Simulation summary

Q: What does r²SCAN+rVV10 give for BaCsP in P4/nmm, tetragonal?
A: The V/N is 41.7 Å³ per atom.

Q: What does PBEsol give for WMo in P21/m (on the lattice of TiMo)?
A: The mean nearest-neighbor separation is 2.630 Å and the mean bond length between the W site and its 14 nearest neighbours is 2.903 Å.

Task: estimate the SevenNet-l3i5+D3(BJ) (machine-learned potential) result for a sheet of alpha-PtO2 in P-3m1 (3 layers).
Answer: cleaving energy 0.71 J/m²

Q: What does r2SCAN give for Ba₃Br₅F in Amm2, orthorhombic?
A: The high-frequency dielectric constant is 3.44.

Task: estimate the MACE-MPA-0 (machine-learned potential) result for ordered Ta₀.₅Nb₀.₅P in P6̄m2, hexagonal.
Answer: G_Hill 109.7 GPa, E_Hill 275.2 GPa, elastic stiffness constant C11 282.4 GPa, elastic stiffness constant C12 115.8 GPa, elastic stiffness constant C13 127.2 GPa and elastic stiffness constant C33 397.5 GPa

Q: What does r2SCAN give for Sc₂Ba₃O₅Cl₂ in I4/mmm, tetragonal?
A: The density is 4.96 g/cm3, the energy relative to competing phases is -16 meV atom⁻¹ and the cohesive energy (E_coh) is 5.95 eV/atom.

Task: estimate the r2SCAN result for CaRb₂H₄ in I4/mmm, tetragonal.
Answer: density 2.39 g/cm3 and energy relative to competing phases 4 meV atom⁻¹

Task: estimate the PBEsol result for PtNi in P6̄m2, hexagonal (uniaxial strain ∥ [0001]: +3.6%) (remark: doubtful).
Answer: energy difference ΔE with respect to the unstrained lattice 13.49 meV atom⁻¹

Q: What does PBE give for Na2H(OH) in Pnma?
A: The density is 1.54 g/cm3, the energy relative to competing phases is 20 meV atom⁻¹ and the cohesive energy (E_coh) is 2.81 eV/atom.

Task: estimate the a learned potential, quasi-harmonic to first order, on a structure that the potential relaxed and DFT didn't result for Ga₂Er in Imma, orthorhombic.
Answer: direction-averaged linear CTE at 300 K (MLIP) 14.1 ppm/°C, linear thermal expansivity α averaged over 300–1000 K with a machine-learned force field 14.5 ppm/°C, average Grüneisen parameter at 300 K from a machine-learning potential 1.68, thermal pressure coefficient at 300 K from a machine-learning potential 3.44 MPa/K, linear thermal expansion coefficient along the a axis at 300 K from a machine-learning potential 11.4 ppm/°C and linear thermal expansivity parallel to b at T = 300 K (machine-learned force field) 17.4 ppm/°C

Q: What does vdW-DF-C09 give for α-Tl?
A: The V/N is 29.4 Å³ per atom.
In the lab, it shows a volume of 28.57 Å³/atom (297 K, diffraction).

Task: estimate the r2SCAN result for Al₃Pd₂Y in P6/mmm, hexagonal.
Answer: E_f -0.90 eV/atom

Task: estimate the PBEsol result for ordered K₀.₇₅Li₀.₂₅I in Pm3̄m, cubic.
Answer: orientationally averaged effective hole mass (harmonic average) 0.893 m_0, G_Hill 6.80 GPa, E_Hill 17.49 GPa, highest Γ-point phonon frequency of the simulation cell 128.8 1/cm, Hill-averaged Poisson ratio 0.286 and longitudinal sound velocity v_l (polycrystalline) 2.620 km/s

Task: estimate the the learned potential PET-MAD, at its own relaxed structure and not DFT's result for NbIn₃OF₅ in P1, triclinic.
Answer: volume V after geometry optimisation with a machine-learned force field 17.80 Å³ per atom, MLFF-predicted E_form after MLFF relaxation -2.316 eV/atom and MLIP energy above competing phases (MLIP-relaxed structures) 76 meV atom⁻¹

Task: estimate the PBEsol result for Al₃SrBa₂Si₃H₃ in R3, rhombohedral (remark: doubtful).
Answer: mean clamped-ion dielectric constant 14.83 and orientationally averaged refractive index in the long-wavelength limit 3.850

Q: What does r2SCAN give for Ag₄P₂O₇ in P1, triclinic?
A: The calculated band gap is 1.25 eV.

Task: estimate the r²SCAN+rVV10 result for GeP2 in Pmc21.
Answer: density 3.33 g/cm3, energy relative to competing phases 13 meV atom⁻¹ and cohesive energy (E_coh) 3.72 eV/atom

Q: What does PBE+D3(BJ) give for an ultrathin sheet of ordered In₀.₅Ga₀.₅S in R3m, rhombohedral (2-layer)?
A: The cleaving energy is 0.30 J/m².

Task: estimate the r2SCAN result for NaOH in P2₁, monoclinic (remark: without LO-TO splitting).
Answer: top zone-centre optical mode 3660 1/cm

Task: estimate the HSE06 result for MnO in I4̄m2, tetragonal.
Answer: total magnetic moment per atom 0.00 μ_B/atom

Q: What does r2SCAN give for Mn₄Rb₃F₁₂ in P4/mmm, tetragonal?
A: The density is 4.11 g/cm3, the energy relative to competing phases is 19 meV atom⁻¹, the cohesive energy (E_coh) is 4.32 eV/atom and the D(E_F) is 0.11 per eV per atom.

Task: estimate the r2SCAN result for Si₁₂O₂₃ in P1, triclinic.
Answer: CBM effective mass 1.08 m_0

Task: estimate the r2SCAN result for Al₈Fe₄Sc in I4/mmm, tetragonal.
Answer: largest atom-resolved magnetic moment 1.93 μB, saturation magnetisation μ_0M_s 0.42 T, magnitude of the spin polarisation of the Fermi-level density of states 44 % and energy of the lowest non-ferromagnetic order relative to the ferromagnetic state 9 meV per magnetic atom
In experiments on it, the ordered moment is 1.23 μB (single crystal, for Fe, 8 K, single-crystal neutron diffraction).

Q: What does HSE06@PBE give for Al₂GaP₃ in P3m1, trigonal?
A: The calculated band gap is 2.26 eV.

Task: estimate the PET-OMat, quasi-harmonic to first order, on a structure that the potential relaxed and DFT didn't result for W₂TbSi₂C in P4/mmm, tetragonal.
Answer: direction-averaged linear CTE at 300 K (MLIP) 8.7 ppm/°C, linear thermal expansion coefficient along the a axis at 300 K from a machine-learning potential 3.2 ppm/°C, linear thermal expansivity parallel to b at T = 300 K (machine-learned force field) 3.2 ppm/°C and MLIP-predicted c-axis CTE at 300 K 19.6 ppm/°C

Q: What does r2SCAN give for ZnLa₃Br₃ in Pm3̄m, cubic?
A: The V/N is 32.9 Å³ per atom.

Task: estimate the r2SCAN result for CoLaH₆ in R3̄m, rhombohedral.
Answer: V/N 8.8 Å³ per atom

Q: What does r2SCAN give for Ir₄MgY in F4̄3m, cubic?
A: The total magnetic moment per atom is 0.00 μ_B/atom.

Q: What does r2SCAN give for Be₃PtTi₃Si₂ in P6̄2m, hexagonal?
A: The V/N is 12.9 Å³ per atom.

Q: What does r²SCAN+U+rVV10 give for ilmenite-type MnGeO₃?
A: The largest atom-resolved magnetic moment is 4.15 μB, the saturation magnetisation μ_0M_s is 0.00 T and the energy of the lowest non-ferromagnetic order relative to the ferromagnetic state is -43 meV per magnetic atom.
Measurements on MnGeO3 (R-3) find an ordered moment of 4.6 μB (for Mn, 4.2 K, time-of-flight neutron powder diffraction).

Task: estimate the r2SCAN result for NbSiB in Cmcm.
Answer: V/N 11.7 Å³ per atom

Q: What does HSE06 give for Nb₂AuLiO₆ in R3, rhombohedral?
A: The calculated smallest valence-to-conduction band separation at the same k-point is 2.94 eV and the calculated band gap with SOC is 2.61 eV.